Simulation summary

CdHgZn3Se5 (R3m) by GGA-PBEsol (remark: doubtful: the k-mesh, or the interpolation on it, may be too coarse) → c-axis component of the lattice thermal conductivity tensor at 300 K 0.949 W/m·K
2H-SnS2 (P-3m1), +1.5% shear strain between [1-100] and [0001] by r2SCAN+D3(BJ) (remark: doubtful: the differences between the cells may be largely numerical noise or rounding) → c-axis component of the lattice thermal conductivity tensor at 300 K 2.135 W/m·K; vs measured: SnS2 (P-3m1): thermal conductivity 3.45 W/(m K) (nanostructure, 16 nm, in the basal plane, 295 K, microfabricated thermoelectric measurement platform)